hybrid DFT (HSE06) predicts that ordered Cd₀.₇₅Hg₀.₂₅Se (space group Pmn2₁) has a computed width of the largest electronic gap close to EF of 1.105 eV and a computed occupied-unoccupied gap of 1.105 eV.

DFT (r2SCAN) gives Sr₂Au₃In₄Ga (space group P4̄m2) an imaginary dielectric function ε2 (interband only) at 0.5 eV of 68, an imaginary dielectric function ε2 (interband only) at 0.75 eV of 31, an imaginary dielectric function ε2 (interband only) at 1 eV of 27, an imaginary dielectric function ε2 (interband only) at 1.25 eV of 27, an imaginary dielectric function ε2 (interband only) at 1.5 eV of 26 and an imaginary dielectric function ε2 (interband only) at 2 eV of 14.

DFT (PBEsol) predicts that SrGeP2O8 (space group C2/m) (+2.4% biaxial strain in the (001) plane) has a cell volume per atom of 12.7 Å^3/atom. Measurements on unstrained SrGeP2O8 (C2/c) find a volume of 12.17 Å³/atom (293 K, diffraction).

r2SCAN+U gives CoGaTeO₆ (space group P4₂nm) (temp. 600 K) a frequency ω at which the normalized cumulative κL of 100 nm grains reaches 50% of 126 1/cm and a frequency ω at which the normalized cumulative κL of 100 nm grains reaches 90% of 267 1/cm.

r2SCAN shifted to the HSE06 gap gives ScTaPt2Sn2 (space group Pmn21) a refractive index along the a axis at 589 nm of 5.44, a nb(589 nm) of 5.91 and a nc(589 nm) of 5.48.

r2SCAN+U predicts that FrCr(SeO₄)₂ (space group R3̄) has an electron mass m* in the basal (ab) plane of 8.3 m_0 and an electron effective mass me* along the c direction of 38 m_0.

r2SCAN+rVV10 predicts that the Td-MoTe₂/ML gallium telluride contact has a work of adhesion W_adh for rigid separation of 0.225 J/m2, an equilibrium interlayer distance deq of 3.64 Å, a work function Φ of the contact of 4.82 eV and a change in vacuum level upon adsorption of the 2D material of -0.0626 eV.

DFT (r2SCAN) predicts that Mg₃PdO₂(BO₃)₂ (space group C2/m) (temp. 600 K) has a κL ∥ a (within one 100 nm grain) of 3.8 W/(m·K), a lattice thermal conductivity along the b axis within a single 100 nm grain of 14 W/(m·K) and a κL along c in a single 100 nm grain of 7.9 W/(m·K).

hybrid DFT (HSE06) gives a neutral In vacancy (11-fold site) in CuIn2 (space group I41/acd) (24-atom cell) a mean density of states in a window of roughly ±0.4 eV centred on EF of 0.285 states/eV per atom.

PBE0 predicts that fluorine substituting for oxygen paired with an oxygen monovacancy in wurtzite beryllia has an association energy for F_{O}⁺ + V_{O}²⁺ ⇌ (F_{O}–V_{O})³⁺ (energy released on pairing) of -1.11 eV, an association energy for F_{O}⁺ + V_{O}⁰ ⇌ (F_{O}–V_{O})⁺ (energy released on pairing) of 0.06 eV, an association energy for F_{O}⁰ + V_{O}⁰ ⇌ (F_{O}–V_{O})⁰ (energy released on pairing) of 1.17 eV and an association energy for F_{O}⁻ + V_{O}⁰ ⇌ (F_{O}–V_{O})⁻ (energy released on pairing) of 1.23 eV.

hybrid DFT (HSE06) gives Hg2OI (space group C2/c) an optical dielectric constant of 6.39, an index of refraction of 2.53, a n_max − n_min of 0.461, an optical reflectivity at photon energies below Eg of 0.188 and an optical polarizability of 15.4 Å³ per formula unit.

DFT (r2SCAN) gives the (110) surface of Na4Si23 (space group Pm-3n) (ending in 2 Si over 2 Si and Si and, on the other side, ending in NaSi over Si) a mean E_surf of 0.87 J/m2 and an isotropic part of the mean tensile surface stress of -0.1 N/m.

r2SCAN+rVV10 predicts that CsCe₂CuS₄ (space group Cmcm) has a cell volume per atom of 26.2 Å^3/atom.

r2SCAN+U predicts that MgFeTeO₆ (space group P312) has a constant-volume specific heat (Cv, 298 K) of 0.537 J/(g K).

PET-OMAD-S (machine-learned potential) predicts that Ti2NbAl2 (space group Amm2) has a lowest ω_opt(Γ) (< 0 if imaginary) of -58.41 1/cm.

DFT (r2SCAN) gives ScN (space group P-6m2) (remark: doubtful: the cell is unstable against strain in DFT) a stiffness matrix element C11 of 393.2 GPa, a stiffness matrix element C12 of 140.7 GPa, a stiffness matrix element C13 of 0.20 GPa, a stiffness matrix element C33 of 651.6 GPa and a stiffness matrix element C44 of -18.65 GPa.

DFT (r2SCAN) predicts that MoMn₃N (space group Pm3̄m) has a real dielectric function ε1(633 nm) of -1.4 and an imaginary part of the dielectric constant at a wavelength of 633 nm of 23.

DFT (r2SCAN) predicts that V₂CrNiIr₂Al₂ (space group P4̄m2) has an imaginary dielectric function ε2 (interband only) at 3 eV of 24 and an imaginary dielectric function ε2 (interband only) at 5 eV of 10.

r2SCAN+U gives FeCm₃O₆ (space group Cmc2₁) an O 2p orbital occupancy per atom of 4.9 and an occupied O 2p band center relative to the valence band maximum of -3.03 eV.

r2SCAN+U predicts that SrFe3(P2O7)2 (space group P21/c) (at 300 K) has a frequency ω at which the normalized cumulative κL of 100 nm grains reaches 50% of 70 1/cm and a frequency ω at which the normalized cumulative κL of 100 nm grains reaches 90% of 194 1/cm.

DFT (r2SCAN) predicts that GeTe2 (space group Pbcn) has a cell volume per atom of 31.1 Å^3/atom.

DFT (r2SCAN) gives InAl₂N₃ (space group Cmc2₁) a lowest ω_opt(Γ) (< 0 if imaginary) of 132.5 1/cm, a lattice thermal conductivity at 300 K, averaged over x, y and z of 62.25 W/(m·K) and a Tr(κL)/3 at 300 K with zero isotopic mass variance of 62.46 W/(m·K).

DFT (r2SCAN) gives La2Co2Cl (space group P-6m2) a saturation magnetisation μ_0M_s of 0.25 T and a Fermi-level spin polarization of -48 %.

r2SCAN with HSE06 band edges gives a film of Lu₃Si₅ on silicon (100), with Be segregation (remark: this method failed its lab check) an Ec − EF at the interface of 0.03 eV and an EF − Ev at the interface of 1.09 eV.

hybrid DFT (HSE06) gives the copper interstitial in amorphous Sn₀.₃₃₃₃O₀.₆₆₆₇ (remark: this method missed its lab check; a learned potential made the glass) a SD of vertical charge transition level from E_VBM across defect sites (q: +3 → +2) of 0.38 eV and a SD of vertical charge transition level from E_VBM across defect sites (q: +1 → +2) of 0.55 eV.

r2SCAN+rVV10 gives TlIrO₃ (space group R3̄) a magnitude of the Ir spin magnetic moment with spin-orbit coupling of 0.00 Bohr magnetons.

PBEsol+D3 predicts that ordered In₀.₆Al₀.₄P (space group I4̄m2) has a conduction-band effective mass of 0.17 m_0.

DFT (r2SCAN) predicts that Ba₂Cu₂O₅ (space group Pna2₁) has a stiffness matrix element C44 of 14.6 GPa, a stiffness matrix element C55 of 35.0 GPa and a stiffness matrix element C66 of 14.5 GPa.

hybrid DFT (HSE06) gives aluminum substituting for boron in h-boron nitride (remark: some electrons of Al_B(-2) may be the host's own; shallow levels aren't counted) a min. stable charge state of -2 e.

r2SCAN with hybrid band edges predicts that the a-Al₂O₃–4H-SiC (0001) interface (remark: a learned potential made the glass; this method failed its lab check) has a valence-band offset ΔEv (barrier for holes) of 2.96 eV and an IPE barrier Φe of 4.15 eV.

r2SCAN + SOC predicts that mobile electrons in copper cadmium germanium selenide (space group Pc) (remark: The undoped crystal's own electrons and holes change the coefficient by 10 μV/K or more up to 10¹⁸ per cm³ at 600 K and up to 10¹⁹ at 900 K, and the second set's often at heavier doping and lower temperature too. Those values hang on the gap, and on giving electrons and holes the same relaxation time. r2SCAN usually makes a gap too narrow. HSE06 gives these bands a gap of 0.85 eV) has a maximum power factor divided by relaxation time at 300 K of 1.3 ×10¹⁰ W/(m K² s), a maximum power factor divided by relaxation time at 600 K of 7.7 ×10¹⁰ W/(m K² s) and a maximum power factor divided by relaxation time at 900 K of 18 ×10¹⁰ W/(m K² s).

r2SCAN+rVV10 predicts that Pt₂SnS₆ (space group C2/m) (temp. 600 K) has a median group velocity of heat-carrying phonons along the direction of highest thermal conductivity of 2.8 km/s and a median τ of heat-carrying phonons along the κ_max direction of 19 ps.